composition & method & unit cell volume [Å³] \\
\hline
Na2S2O5 (P21/c, 72 atoms per cell, 153 K, diffraction) & experiment & 1059 \\
NdMnPO (P4/nmm, 8 atoms per cell, quoted from Nientiedt et al. 1997) & experiment & 138 \\